- Cu<sub>2</sub>(PO<sub>4</sub>)F [C2/c]: r²SCAN energy above hull 0.0 meV/atom, cohesive energy 4.63 eV/atom, density 4.65 g/cm³
- orthorhombic Ba2SiO4 [Pnma]: PBE0 volume 16.0 Å³/atom [experimental value: volume = 15.84 Å³/atom (diffraction)]